Computed values

InGaN2 (space group R3m), +3% uniaxial strain along [0001]
functional: PBEsol on HSE06 bands + SOC
isotropic average of the electron mobility at T = 300 K: 3015 cm2/V·s
electron mobility μ_e in the loading direction at T = 300 K: 3263 cm2/V·s
electron mobility μ_e at 300 K averaged over directions normal to the stress axis: 2892 cm2/V·s
direction-averaged hole drift mobility at 300 K: 79.70 cm2/V·s
300 K mobility of holes in the loading direction: 29.75 cm2/V·s
average μ_h normal to the stress axis at 300 K: 104.7 cm2/V·s

tetragonal iron monoaluminide (space group No. 139)
functional: r2SCAN meta-GGA
E_f: -0.17 eV atom⁻¹
measured: FeAl (Pm-3m): formation enthalpy = -50 kJ/mol (thermochemical measurement)

spinel zinc aluminum selenide
functional: GGA-PBE
calculated direct gap E_g^dir: 1.44 eV
measured: ZnAl2Se4 (I-4): band gap = 3.68 eV (single crystal, 10 K, direct, from A exciton series limit, E||c, excitonic reflection spectra)

rhombohedral sodium tetrafluoroantimonate (space group No. 166)
functional: DFT-LDA
lowest ω_opt(Γ) (< 0 if imaginary): -85.69 cm^-1

tetragonal AsTeZr (space group No. 129)
functional: r2SCAN+rVV10
density ρ: 7.30 g/cm3
energy relative to competing phases: 52 meV/atom
crystal binding energy relative to isolated atoms: 4.83 eV atom⁻¹
total DOS at the Fermi energy: 0.33 per eV per atom

trigonal As2K2SnZn (space group No. 156)
functional: r2SCAN meta-GGA
remark: with a line 91% as strong at 251 cm⁻¹
position of the strongest Raman peak: 181 cm^-1

orthorhombic O5SrZn4 (space group No. 38), temperature: 300, carriers: electrons, doping: 19
functional: r2SCAN meta-GGA
μ_e (AMSET, 300 K, second-best axis): 135 cm2/V·s
polar optical phonon (POP) fraction of intrinsic electron scattering at 300 K: 74 %
μ_n from AMSET at 300 K and 10¹⁹ electrons/cm³: 127 cm2/V·s
electrical conductivity σ calculated with AMSET for 10¹⁹ cm⁻³ electron doping at 300 K: 203 S/cm
zT_max (n-type, 300 K, assumed κ_lat): 0.09
electron deformation potential: 3.9 eV

trigonal Ge2Na (space group No. 164)
functional: GGA-PBEsol
E_f: -0.03 eV atom⁻¹

tetragonal BInN2 (space group No. 115), (001) biaxial strain, ε = +1%
functional: GGA-PBEsol
incompressibility: 209 GPa

gamma-TiAl (space group P4/mmm)
functional: GGA-PBE
lowest ω_opt(Γ) (< 0 if imaginary): 262.9 cm^-1

Ba2CuTcO6 (space group I4/mmm)
functional: r2SCAN meta-GGA
density ρ: 6.67 g/cm3
crystal binding energy relative to isolated atoms: 5.23 eV atom⁻¹
total DOS at the Fermi energy: 0.45 per eV per atom

orthorhombic GaIr2Lu (space group No. 63)
functional: r2SCAN meta-GGA
magnetic moment: 0.00 μ_B/atom